Task: estimate the vdW-DF-C09 result for Rb₂PdH₆ (Fm3̄m) (-0.5% biaxial strain in the (001) plane) (remark: doubtful).
Answer: electron effective mass m* 0.84 m0

Task: estimate the HSE06 + SOC result for hole carriers in beta-cuprous iodide (P6₃mc).
Answer: Seebeck coefficient at 600 K and a carrier concentration of 1e+18 cm⁻³ 582 uV/K, Seebeck coefficient at 600 K and a carrier concentration of 1e+19 cm⁻³ 386 uV/K, Seebeck coefficient at 600 K and a carrier concentration of 1e+20 cm⁻³ 204 uV/K and Seebeck coefficient at 600 K and a carrier concentration of 1e+21 cm⁻³ 69 uV/K

Task: estimate the r2SCAN+rVV10 result for La₂SnSb (Cmcm).
Answer: calculated Eg^SOC 0.00 eV

Task: estimate the rev-vdW-DF2 result for zinc-blende mercuric telluride.
Answer: cell volume per atom 37.1 A^3/atom
In the lab, it shows a volume of 34.01 Å³/atom (diffraction).